First-principles data

crystal & space group & system & expt. & theory & result \\
\hline
NaSmS2 & No. 166 & p-type conduction & - & r2SCAN + spin-orbit coupling & S (900 K, doping 1e+18 cm⁻³) 787 uV/K; S (900 K, doping 1e+19 cm⁻³) 588 uV/K; S (900 K, doping 1e+20 cm⁻³) 391 uV/K; S (900 K, doping 1e+21 cm⁻³) 203 uV/K \\
MgSiS3 & P21/m & - & - & r2SCAN+rVV10 & hole density-of-states effective mass 3.2 m0; hole effective density of states (Nv) at 300 K 1.4e+20 cm⁻³; VB1–VB2 splitting 0.10 eV \\
HgRh2Se4 & No. 227 & Hg_i center, at the allowed chemical potentials that minimize its formation energy & - & r2SCAN with HSE06 band edges & defect formation energy at mid-gap 1.99 eV \\
rock-salt strontium oxide & No. 225 & uniaxially strained by -1.6% along [111] & unstrained SrO (Fm-3m): a = 5.16 Å (powder, X-ray diffraction); unstrained SrO (cubic, Fm-3m): density 4.99 g/cm³ (single crystal, 300 K) & r2SCAN meta-GGA & unit-cell parameter a 5.147 Å; mass density 5.049 g/cm3; average nearest-neighbor distance 2.573 Å; shortest bond length from O to its first coordination sphere 2.573 Å; distance from O to its farthest first-shell neighbor 2.573 Å; average lateral strain 0.419 % \\